CrZn6Ga6 [C2/m]
functional: DFT-r2SCAN
volume: 16.0 Å³/atom

Mn5Te4 [I4/m], FM
functional: DFT-r2SCAN
volume: 24.9 Å³/atom

TaPtCu4 [F-43m]
functional: DFT (LDA)
volume: 12.3 Å³/atom

ordered In0.5Ga0.5F3 [R-3]
functional: PET-MAD-S 1.6 (machine-learned potential)
volume: 12.9 Å³/atom

Ba2PN3 [Cmce]
functional: DFT-r2SCAN
volume: 16.7 Å³/atom

InAl5PAs5 [Pmm2], under 2 GPa
functional: N12
volume: 22.1 Å³/atom

2×2×2 charge-density-wave titanium(IV) selenide
functional: r²SCAN+rVV10
volume: 22.1 Å³/atom
experimental value: TiSe2 (P-3m1): volume 21.60 Å³/atom (diffraction)

La4Mg7Si6 [C2/m]
functional: DFT-r2SCAN
volume: 23.4 Å³/atom

Al5P4As [Imm2], at 4 GPa
functional: GFN1-xTB (tight binding)
volume: 20.4 Å³/atom

Ti4Be2O [Fd-3m]
functional: DFT-r2SCAN
volume: 12.4 Å³/atom

La5O4F7 [C2]
functional: DFT-r2SCAN
volume: 15.4 Å³/atom

K2NbBr4I2 [I4/mmm]
functional: DFT-r2SCAN
volume: 35.3 Å³/atom

CdMg2O3 [P-3m1]
functional: rSCAN
volume: 10.5 Å³/atom

V3NiGa4 [Pmn2_1]
functional: DFT-r2SCAN
volume: 13.9 Å³/atom

ScAsO3 [R3m]
functional: DFT-r2SCAN
volume: 14.5 Å³/atom

Gd3Na2InS6 [C2/m]
functional: DFT-PBEsol
volume: 23.7 Å³/atom